DFT results

HfMo8Ga [P-1], nonmagnetic calculation
functional: r2SCAN meta-GGA
average volume per atom: 16.0 A^3/atom

TaSi2PN6 [P-1]
functional: r2SCAN meta-GGA
average volume per atom: 9.3 A^3/atom

Re2Cu [P63/mmc]
functional: DFT (PBE)
average volume per atom: 14.3 A^3/atom

ZrCu2Be3 [P6/mmm]
functional: r2SCAN meta-GGA
average volume per atom: 11.7 A^3/atom

GdNi [Cmcm], -1.2% axial strain in the [001] direction
functional: MACE-MPA-0 (machine-learned potential)
average volume per atom: 20.7 A^3/atom
expt.: unstrained GdNi (Cmcm): volume = 20.62 Å³/atom (diffraction)

Be [P63/mmc]
functional: r2SCAN meta-GGA
average volume per atom: 7.9 A^3/atom
expt.: volume = 8.11 Å³/atom (diffraction)

NaAlSiS4 [I-4]
functional: DFT (PBE)
average volume per atom: 24.3 A^3/atom

rock-salt NaCl [Fm-3m]
functional: DFT (PBEsol)
average volume per atom: 22.0 A^3/atom
expt.: volume = 22.43 Å³/atom (diffraction)

Ti2RhCu [P4mm]
functional: PET-OMat-S (machine-learned potential)
average volume per atom: 14.7 A^3/atom

KTi4CO4 [R-3m]
functional: r2SCAN meta-GGA
average volume per atom: 11.0 A^3/atom

cubic CdTe, +2.4% axial strain in the [110] direction
functional: DFT (PBEsol)
average volume per atom: 34.4 A^3/atom
expt.: unstrained CdTe (F-43m): volume = 34.01 Å³/atom (diffraction)

LiBaAuSb2 [P4/nmm]
functional: DFT (PBE)
average volume per atom: 26.6 A^3/atom

CsRbGa2BrCl5 [Imm2]
functional: DFT (PBEsol)
average volume per atom: 28.2 A^3/atom

K2NiF4-type Ba2ZrS4
functional: HSE06 hybrid DFT
average volume per atom: 27.8 A^3/atom

SrCa(TeO3)2 [P21/c]
functional: r2SCAN meta-GGA
average volume per atom: 16.2 A^3/atom

Ti2ZrC3 [I4/mmm]
functional: DFT-LDA
average volume per atom: 10.7 A^3/atom

HfSiC2 [P3m1], +3% uniaxial strain along [1-100]
functional: DFT (PBE)
average volume per atom: 13.4 A^3/atom

hcp Ag [P63/mmc]
functional: PET-OMat-S (machine-learned potential)
average volume per atom: 17.9 A^3/atom
expt.: volume = 17.81 Å³/atom (diffraction)

LiAlSn [P63mc]
functional: r2SCAN meta-GGA
average volume per atom: 21.4 A^3/atom

In2Ga2P2SbAs [P3m1], (1,1) superlattice
functional: DFT (PBEsol)
average volume per atom: 25.4 A^3/atom

Mo [Im-3m]
functional: LAK
average volume per atom: 16.4 A^3/atom
expt.: volume = 15.57 Å³/atom (diffraction)

LuScW2N6 [Cm]
functional: r2SCAN+rVV10
average volume per atom: 11.3 A^3/atom

Sr2AsI [R-3m]
functional: PET-OMat-S+D3(BJ) (machine-learned potential)
average volume per atom: 34.9 A^3/atom

SmAu4In2 [I4/mmm]
functional: r2SCAN meta-GGA
average volume per atom: 20.5 A^3/atom